First-principles data

| Crystal | Symmetry | Theory | Formation energy [eV per atom] | experimental value |
|---|---|---|---|---|
| indium(III) chloride | P6$_3$/mcm | r2SCAN+rVV10 | -1.39 | InCl3 (C2/m): formation enthalpy -128.5 kcal/mol (298 K) |
| Ag$_3$TeI | Pmmn | r2SCAN+rVV10 | -0.15 | - |
| Ni$_9$O$_8$F$_2$ | C2/m | r2SCAN+U | -1.33 | - |
| NiAs-type titanium arsenide | - | MACE-MPA-0 (machine-learned potential) | -0.93 | - |
| Li$_2$GeTeO$_6$ | R3 | DFT-HSE06 | -1.55 | - |
| zirconium rhenium boride ZrRe$_3$B$_4$ | P6$_3$/m | DFT-PBE | -0.41 | - |
| YAgS2 | I41md | DFT-r2SCAN | -1.55 | - |
| yttrium cobalt aluminum silicide Y$_3$CoAl$_3$Si$_2$ | P-62m | DFT-r2SCAN | -0.72 | - |
| MgPtSn intermetallic | F-43m | DFT-PBEsol | -0.67 | - |
| V$_2$Ga$_5$ intermetallic | P4/mbm | r2SCAN+rVV10 | -0.32 | formation enthalpy -116 kJ/mol (powder, 298 K, direct synthesis calorimetry) |
| MgBeH$_3$F$_7$ | P3 | r2SCAN+rVV10 | -2.64 | - |
| Cr$_2$Si$_4$O$_{11}$ | P1 | r2SCAN+U | -2.87 | - |